Computed values

## BeBrCl [Cmc2₁]
rev-vdW-DF2 results
density ρ: 3.07 g/cm^3
formation energy ΔEcp relative to the most competing phases: 6 meV/atom

## largely disordered VZr on amorphous Al2O3 with 2 O/nm² between them
DFT (r2SCAN) results
remark: a learned potential made the glass
work function Φ of the detached electrode: 3.617 eV
work of separation with slabs frozen at the interface geometry: 3.610 J/m2

## Sr2Si5N8 [Pmn21]
DFT (r2SCAN) results
computed Eg of the non-polar reference phase: 2.92 eV

## MnAl2Te4 [I-4]
r2SCAN+rVV10 results
magnetic moment: 0.00 Bohr magnetons per atom

## CoI₃ [C2/m], isolated sheet, 1 ML
r2SCAN+rVV10 results
cleavage energy Ecl: 0.25 J/m2

## NiPt [P6̄m2]
DFT (r2SCAN) results
average volume per atom: 13.3 A^3/atom

## LaNiGa [Pnma]
DFT (r2SCAN) results
average volume per atom: 19.6 A^3/atom
measured: LaNiGa (P21/c): volume 20.64 Å³/atom (diffraction)

## La₂NbO₅ [Pnma]
DFT (r2SCAN) results
mean atoms-in-molecules (AIM) charge on La: 2.15 e
mean atoms-in-molecules (AIM) charge on Nb: 2.38 e
mean atoms-in-molecules (AIM) charge on O: -1.34 e

## Nb₃B₃C [Cmcm]
DFT (r2SCAN) results
EPC constant λ: 0.54
Σλ_ν/λ for the three lowest phonon branches (ν = 1–3): 42 %
superconducting Tc: 2.7 K
superconducting Tc from anisotropic theory: 7.2 K
McMillan Tc: 3.2 K
critical temperature Tc estimated with the Allen–Dynes equation: 3.3 K

## Ba₇Cr(BO₃)₆ [P1̄]
hybrid DFT (HSE06) results
computed smallest direct band-gap energy Eg,dir: 1.87 eV

## GaBr₂F [Pnna]
r2SCAN+rVV10 results
computed E_gap: 3.56 eV

## scheelite-type BaWO₄ [I4₁/a], -3% (001) biaxial strain
DFT (r2SCAN) results
strain energy per atom: 11.38 meV/atom
average in-plane stress (σxx + σyy)/2 (tensile > 0): -3.741 GPa

## Ba2SnSbP [P21/m], holes
HSE06 with spin–orbit coupling results
maximum power factor per unit relaxation time (PF/τ) at 300 K: 6.2 ×10¹⁰ W/(m K² s)
maximum power factor per unit relaxation time (PF/τ) at 600 K: 12 ×10¹⁰ W/(m K² s)
maximum power factor per unit relaxation time (PF/τ) at 900 K: 16 ×10¹⁰ W/(m K² s)

## FeCo₃ [P4/mmm]
DFT (r2SCAN) results
magnetic moment: 2.16 Bohr magnetons per atom

## KAg₂AsO₄ [I4̄2m]
DFT (r2SCAN) results
zz component of the K electric-field-gradient tensor in its principal axis system: -1.41 ×10²¹ V/m²
K-site field-gradient asymmetry parameter: 0.00
K quadrupolar coupling constant CQ (absolute value): 2.06 MHz
highest ν_NQR(K): 1.03 MHz
zz component of the Ag electric-field-gradient tensor in its principal axis system: 12.0 ×10²¹ V/m²
Ag-site field-gradient asymmetry parameter: 0.00

## La₆Mg₂₃ [Fm3̄m]
DFT (r2SCAN) results
unscreened Drude plasma energy: 1.99 eV
lowest volume plasmon energy Ep: 10.52 eV
quasi-static Q_LSPR (−ε1/ε2) at 633 nm: 0.81
solar absorptance αs (opaque): 31 %
luminous transmittance T_lum for a 10 nm thin film: 27 %
absorptive part ε2 of the interband dielectric function averaged from 800 to 2500 nm: 56